MEAM (force field) predicts that L12 Pt3Cu (Pm-3m, no. 221) has an enthalpy of mixing ΔH_mix with respect to pure Fm-3m platinum and Fm-3m copper of -139.2 meV per atom.
r²SCAN+rVV10 predicts that CaOHI (P6_3mc, no. 186) has a heat of formation of -2.0 eV atom⁻¹.
r2SCAN gives the (01-12) surface of Mo6TlSe8 (R-3, no. 148) a surface energy γ of 0.3 J/m².
HSE06@PBE predicts that a 2D form of AlN has a computed band gap of 4.1 eV.
r2SCAN predicts that Rh6LuGe4 (P-6m2, no. 187) has a net magnetization of 0.0 μ_B/atom.
isotropic Eliashberg theory in PBEsol gives cubic Laves phase Os2Th an isotropic Eliashberg Tc of 3.9 K.
PBE predicts that VAlO4 (P6_422, no. 181) has a crystal density of 2.25 g/cm³, a formation energy ΔEcp relative to the most competing phases of 8 meV per atom and a cohesion energy of 6.19 eV atom⁻¹.
PBEsol+D3(BJ) predicts that a sheet of Bi2Te3 has a conduction band minimum below the vacuum level of 4.2 eV.
LDA gives the (010) surface of FeNiB2 (Pmn21) (5.2 Å film) (remark: doubtful) a N(E) within ~0.2 eV of EF of 0.932 states/eV per atom.
r2SCAN predicts that BaSnF6 (R-3) has a crystal density of 5.26 g/cm³ and a cohesion energy of 4.69 eV atom⁻¹.
LDA gives half-Heusler CoZrAs a heat of formation of -1.0 eV atom⁻¹.
r2SCAN gives Lu4C3 (I-43d) (temperature: 600) a c-axis κ_lat at 600 K from first-principles Boltzmann transport (r²SCAN) of 2.48 W/(m K).
BLYP predicts that Ta2RuAl (I4/mmm) has a heat of formation of -0.2 eV atom⁻¹.
r2SCAN gives GaZnLaO4 (I-4, no. 82) an atomic volume of 14 Å³ per atom.
r2SCAN predicts that Ba2CO6Te (Pm, no. 6) has a heat of formation of -2.3 eV atom⁻¹.
r²SCAN+rVV10 predicts that VLi2Cl4 (Imma, no. 74) has a maximum local magnetic moment of 2.45 Bohr magnetons, a saturation magnetisation μ_0M_s of 0.00 T and a magnetic energy difference ΔE = E_other − EFM (lowest-energy other order) of -19 meV per magnetic atom.
PET-OMAD-S (machine-learned potential) gives ZrHfN2 (P4/mmm, no. 123) an atomic volume of 12 Å³ per atom.
optB86b-vdW predicts that TiLuO3I (C2/m, no. 12) has an atomic volume of 19 Å³ per atom.
rev-vdW-DF2 gives OsTaSb (F-43m, no. 216) a heat of formation of -0.2 eV atom⁻¹.
a study of an altermagnet's splitting in HSE06 (with r²SCAN's k-mesh correction) predicts that MnCuTeI (I2_12_12_1, no. 24) (remark: from a coarse k-mesh) has an average altermagnetic spin splitting (HSE06) of 0.094 eV.
r²SCAN+U predicts that ZrCoCl5F (P1, no. 1) (remark: the magnetic order is undecided) has a net magnetization of 0.4 μ_B/atom.
PBE gives zinc-blende BeSe (F-43m, no. 216) (external pressure of 6 GPa) an atomic volume of 16 Å³ per atom.
PBE+D3(BJ) gives B2NAs (P-4m2, no. 115) an atomic volume of 9 Å³ per atom.
Experimentally, unstrained Mg2GeO4 (Fd-3m) has a volume of 10.01 Å³/atom (diffraction). PET-MAD-S 1.6 (machine-learned potential) predicts that Mg2GeO4 (Fd-3m) (+0.75% biaxial strain in the (001) plane) has an atomic volume of 10 Å³ per atom.
r²SCAN+rVV10 gives zinc-blende SnSb a total solar absorptance of a smooth, flat surface of 56 %, a quasi-static Q_LSPR (−ε1/ε2) at 633 nm of 0.00, a reflectivity R(λ = 633 nm) of 34 %, a T_vis (daylight, 10 nm thick film) of 36 %, a polarization-dependent reflectance difference (633 nm) of 0 points and an ωp,mid/ωp,max (principal values) of 1.
r2SCAN gives AlPtTi (P6_3/mmc, no. 194) an atomic volume of 15 Å³ per atom.
PET-OMat-S+D3(BJ) (machine-learned potential) predicts that HgMg3Se4 (P-43m, no. 215) has a B0 of 50 GPa.
r²SCAN+rVV10 gives Ni2TlSe2 (I4/mmm, no. 139) (without spin polarization) a crystal density of 8.15 g/cm³, a cohesion energy of 3.81 eV atom⁻¹ and a DOS(EF) of 0.888 per eV per atom.
B3LYP-D3(BJ) saddle energies with OrbMol vibrations in Eyring rates predicts that HF with TFA additive at 240 °C, 5000 Pa (remark: the pressure is the additive's, beside 1,000 Pa of HF) has a fraction of the nitride etch rate due to the additive of 0.97, a log₁₀[ER_nitride/(nm/min)] of -1.50 and a log₁₀ of the nitride selectivity S_nitride of 4.41.
PBE predicts that AlNiSc (Pnma, no. 62) has a crystal density of 4.50 g/cm³, a cohesion energy of 4.75 eV atom⁻¹ and a DOS(EF) of 0.51 per eV per atom.
PBE gives CrHf2O5 (C2/m) a computed direct band gap of 1.02 eV.
PBEsol predicts that BiTlTe2 (R-3m, no. 166) has a B0 of 35 GPa.